First-principles data

At the r2SCAN level, the CoPdGe₂(110) surface (space group Pmc2₁) shows a work function of 4.65 eV. At the r2SCAN+rVV10 level, AgBiO2 (space group P21/m) shows a mean phonon frequency (Ag) of 118 cm-1, a mean phonon frequency (Bi) of 106 cm-1 and a mean phonon frequency (O) of 378 cm-1. At the r2SCAN level, Pd₂AgAl₃ (space group P4/mmm) shows a field gradient Vzz (Pd) of 0.71 ×10²¹ V/m², a field gradient's asymmetry (Pd) of 0.00, a quadrupole coupling size (Pd) of 11.3 MHz, a highest NQR line (Pd) of 3.40 MHz, a field gradient Vzz (Ag) of -0.22 ×10²¹ V/m² and a field gradient's asymmetry (Ag) of 0.00. According to r2SCAN, SrCe2S4 (space group I-42d) has a nearest neighbours (Ce–S) of 2.87 Å and a nearest neighbours (Sr–S) of 2.97 Å. According to r2SCAN, a-Al₀.₆Zr₀.₄O₁.₀₃N₀.₄₄/4H-SiC (remark: a learned potential made the glass) has an insulator density of 4.03 g/cm³ and an insulator's optical permittivity of 4.12. According to HSE06+SOC, the InGaAs (In fraction 0.625)–In₀.₄₃₇₅Al₀.₁₈₇₅Ga₀.₃₇₅As heterointerface (substrate: InP(001)) has an electron barrier from the first layer into the second of 0.275 eV, a hole barrier from the first layer into the second of 0.108 eV, a theoretical first layer's gap of 0.536 eV and a theoretical second layer's gap of 0.918 eV. According to rSCAN, AgInTe₂O₈ (space group C2/m) (remark: doubtful: it includes the strain energy of another functional's geometry) has a formation energy of -0.98 eV/atom. At the r2SCAN level, BaZn₂Al₂ (space group I4/mmm) shows a states at the Fermi level per eV per atom of its element (Ba 5d) of 0.61, a states at the Fermi level per eV per atom of its element (Zn 3d) of 0.011 and a states at the Fermi level per eV per atom of its element (Al 3p) of 0.41. At the r2SCAN+SOC level, holes in TbPO4 (space group I41/amd) shows a Seebeck coefficient at 900 K (doping 1e+18 per cm³) of 874 μV/K, a Seebeck coefficient at 900 K (doping 1e+19 per cm³) of 675 μV/K, a Seebeck coefficient at 900 K (doping 1e+20 per cm³) of 478 μV/K and a Seebeck coefficient at 900 K (doping 1e+21 per cm³) of 283 μV/K. According to r2SCAN, ScHf₅N₃ (space group C2/m) has a resistivity times mean free path along worst axis of 31.4 ×10⁻¹⁶ Ω m². According to PET-OMat-S (machine-learned potential), Hf₂TiGa₂ (space group P4/mbm) has a formation energy of -0.42 eV/atom. At the r2SCAN+rVV10 level, rhombohedral GeTe shows a shear modulus of 28.6 GPa, a Young's modulus of 68.3 GPa, a Poisson ratio of 0.19, a density of 6.12 g/cm³, a hydrostatic bulk modulus of 33.7 GPa and a universal anisotropy index of 2.5. Experiment gives GeTe (R3m) a shear modulus of 20 GPa (resonant ultrasound spectroscopy at room temperature), a Young's modulus of 58.5 GPa (rhombohedral, ceramic, 300 K, derived from ultrasonic sound velocities), a Poisson's ratio of 0.25 (rhombohedral, ceramic, 300 K, derived from ultrasonic sound velocities), a density of 6.14 g/cm³ and a bulk modulus of 38.7 GPa (rhombohedral, ceramic, 300 K, derived from ultrasonic sound velocities). At the r2SCAN level, BaMg₂AgZn (space group I4mm) shows an interband ε2 (0.5 eV) of 75, an interband ε2 (0.75 eV) of 52, an interband ε2 (1 eV) of 32, an interband ε2 (1.25 eV) of 23, an interband ε2 (1.5 eV) of 16 and an interband ε2 (2 eV) of 13. At the r2SCAN level, Ga and Ni on each other's sites in Ca3Ni4Ga4 (space group I-43m) (charge: 0) shows an energy to exchange two nearby atoms of 1.17 eV. According to r2SCAN, Sc₈P₃S₄ (space group C2/m) has a plasma frequency of 2.99 eV, a rms Fermi velocity of 4.02 ×10⁵ m/s, a resistivity times mean free path of 24.6 ×10⁻¹⁶ Ω m², a lowest plasma frequency of 2.83 eV, a highest plasma frequency of 3.19 eV and a resistivity times mean free path along best axis of 22.2 ×10⁻¹⁶ Ω m². According to r2SCAN, Hf₅FeSn₃ (space group P6₃/mcm) has a magnetic moment of 0.14 μB/atom. At the HSE06+SOC level, p-type carriers in Cu₃VSeS₃ (space group R3m) shows a highest power factor over relaxation time (300 K) of 15 ×10¹⁰ W/(m K² s), a highest power factor over relaxation time (600 K) of 40 ×10¹⁰ W/(m K² s) and a highest power factor over relaxation time (900 K) of 61 ×10¹⁰ W/(m K² s). According to r2SCAN+rVV10, monolayer ZrSeS stacked on monolayer HfS₃ has a binding energy of 15.13 meV/Å², a spacing of 3.337 Å and an interface dipole of 0.103 eV. At the r2SCAN+rVV10 level, RbTl2UBr8 (space group P2/m) shows a distance to the next valence band of its spin of 0.00 eV. At the r2SCAN+rVV10 level, Tl₂Ca₃F₈ (space group C2/m) shows a nearest neighbours (Ca–F) of 2.22 Å and a nearest neighbours (Tl–F) of 2.63 Å. According to AFQMC, cubic PbZrO₃ has a bulk modulus of 169 GPa. As measured, PbZrO3 (orthorhombic (I), Pbam) has a bulk modulus of 154 GPa (Birch-Murnaghan fit with K' fixed at 4, high-pressure X-ray diffraction). At the r2SCAN level, Mg₃In₂Al (space group Cmmm) shows an elastic constant (C44) of 19.1 GPa, an elastic constant (C55) of 20.8 GPa and an elastic constant (C66) of 26.3 GPa. At the r2SCAN+rVV10 and r2SCAN level, Hg2GeSe4 (space group I-4) shows a largest longitudinal e of 0.42 C/m², a largest longitudinal d of 9.3 pC/N, a largest shear d of 17.9 pC/N, a size of hydrostatic d of 0.0 pC/N, a largest longitudinal g of 59.2 mV m/N and a largest thickness coupling k2 of 1.6 %. According to r2SCAN, ScZnIn2 (space group Ama2) has a mean Bader basin volume (Sc) of 12.8 Å³, a mean Bader basin volume (Zn) of 19.8 Å³ and a mean Bader basin volume (In) of 24.8 Å³.